Calculated properties

We ran MN15 on tetragonal BiOBr in P4/nmm ((001) biaxial strain, ε = -4.5%) and found that its strong-absorption onset (α = 10 μm⁻¹) is 6.179 eV, its power reflection coefficient at 589 nm is 15.00 %, its refractive index n (λ = 589 nm) is 2.264, its 589 nm extinction coefficient is 0.000, its refractive index n (λ = 193 nm) is 3.825 and its 193 nm extinction coefficient is 0.657. In the lab, BiOBr (layered BiOBr, P4/nmm) shows a refractive index of 2.2 (nanostructure, at 1550 nm, in the basal plane, spectral ellipsometry).
We ran r²SCAN on AlInPt6 in P4/mmm and found that its N(EF) including spin-orbit coupling is 0.68 per eV per atom.
We ran r²SCAN on TiAlLaBaO6 in F-43m and found that its net spin moment is 0.00 μB/atom.
When Ba3SrBr8 in I4/mmm is calculated with r2SCAN+rVV10, the absolute value of the nuclear quadrupole coupling constant of bromine is 14.2 MHz and the highest pure quadrupole resonance frequency of bromine is 7.14 MHz.
We ran r²SCAN on chalcopyrite GaAgS2 in I-42d (uniaxial strain ∥ [110]: +2.4%, transverse dimensions constant) and found that its E_strained − E_unstrained is 4.038 meV atom⁻¹ and its tension-positive uniaxial stress is 2.456 GPa.
We ran HSE06 on NaCaMnO4 in Cmcm and found that its calculated band gap Eg is 3.58 eV.
We ran WC on L10 NiFe (at p = 4 GPa) and found that its near-Fermi-level density of states (DOS, window half-width ≈ 0.2 eV) is 0.641 states/eV per atom, its average Fermi velocity is 4.457 10⁵ m/s, its spin polarization P close to the Fermi level is -18.02 % and its maximum local spin moment is 2.472 μ_B. In the lab, Fe0.5Ni0.5 (alloy, Fm-3m) at ambient pressure shows an ordered moment of 2.6 μB (for Fe, neutron diffraction and magnetometry).
We ran r2SCAN+rVV10 on Tl5CsBr6 in C2/m and found that its hole mass along an axis tilted 10° from [101] is 0.65 m_0, its hole mass along an axis tilted 10° from [10−1] is 0.90 m_0 and its m*h,b is 1.4 m_0.
We ran r2SCAN+U, under hydrostatic pressure on Cs12Cu5V6O24 in P-1 and found that its bulk modulus from hydrostatic compression is 21 GPa.
When MoMg3N3 in Cmcm is calculated with r²SCAN, the enthalpy of formation is -0.73 eV atom⁻¹.
When C49 ZrSi2 is calculated with r²SCAN, the ħω_p is 3.7 eV, the r.m.s. band velocity at the Fermi level is 0.66 ×10⁶ m/s, the spin-summed density of states at the Fermi energy is 0.21 per eV per atom, the electron–phonon mass-enhancement parameter λ is 0.23, the electron-phonon coupling parameter for transport is 0.22 and the median phonon energy weighted by α_tr²F(ω)/ω is 31 meV.
We ran r2SCAN+rVV10 on glassy Si-H (38 at.% H, balance Si, density 1.868 g/cm³) (remark: a learned potential made the glass) and found that its Young's modulus of elasticity is 58.774 GPa, its average atomic coordination is 3.974, its average bond distance is 2.348 Å, its formation energy is 0.181 eV atom⁻¹ and its P is 0.614 GPa.
When RuYCa2O6 in P2_1/c is calculated with r²SCAN, the Ru-site Vzz is -1.48 ×10²¹ V/m², the EFG asymmetry parameter η at the Ru site is 0.70, the absolute value of the nuclear quadrupole coupling constant of ruthenium is 16.4 MHz and the highest pure quadrupole resonance frequency of ruthenium is 4.56 MHz.
We ran r2SCAN+DMFT at 600 K with a fixed double counting on MnNbSi in P-62m (double counting: fixed, bands: r2scan, kelvin: 600) and found that its percentage of magnetic-ion-derived states at the poorer edge of the DMFT gap Eg, reported as 0 if Eg is zero or set by a wide band is 0.00 %.
When Au2RuLa8C in P-1 is calculated with r²SCAN, the μ_0M_s is 0.043 T and the Fermi-level spin polarization is 5 %.
We ran r2SCAN shifted to the HSE06 gap on Mn2Zr3S8 in C2/m and found that its calculated absorption onset energy minus bandgap is 0.47 eV, its direct absorption edge (α = 10 μm⁻¹) is 2.24 eV, its direct absorption coefficient at 589 nm is 4.9 per μm and its ideal solar cell efficiency for a 0.5 μm thick absorber with direct absorption only is 19.9 %.
When La2Au3Sb in Pmm2 is calculated with r²SCAN, the L* value is 73, the CIELAB a* is 0.00, the yellowness (b*) is 3 and the chroma C* is 3.
We ran r2SCAN shifted to the HSE06 gap with spin–orbit coupling on ThNH in F-43m and found that its zero-frequency electronic refractive index is 2.54, its optical dielectric constant is 6.44, its refractive index n (λ = 589 nm) is 2.67, its Abbe coefficient is 16, its direct absorption edge (α = 1 μm⁻¹) is 3.78 eV and its calculated absorption onset energy minus bandgap is 0.74 eV.
When Ti_{Ta} in natrotantite (Ta4Na2O11) (at (0.36, 0, 0.25) on a 18e lattice site) is calculated with r2SCAN with HSE06 band edges, the (2-/-) charge transition level above the VBM is 4.57 eV and the (2-/-) charge transition level below the CBM is 0.44 eV.
When Ba3GdIrO6 in R-3c is calculated with r²SCAN, the energy above the ground-state hull is 0.0 meV atom⁻¹, the energy of cohesion is 5.79 eV atom⁻¹, the mass density is 7.93 g/cm³ and the formation energy E_f calculated with spin–orbit coupling (SOC) is -2.675 eV atom⁻¹.
We ran r²SCAN on cubic BN(110) surface and found that its valence band maximum below the vacuum level is 6.08 eV.
When the (11-20) surface of Ta2WMoC4 in P3m1 (7.4 Å film) is calculated with PBEsol, the surface formation energy is 3.38 J/m².
We ran r2SCAN+rVV10 on InCd2Sb5(11-1) surface in C2/m (remark: perhaps lowered by a distortion) and found that its surface formation energy is 0.45 J/m².
When Nb2CaBa3O9(0001) surface in P-3m1 (terminated by a half layer of Ca over Ba, from the bulk band edges) is calculated with HSE06, the valence band maximum below the vacuum level is 3.77 eV.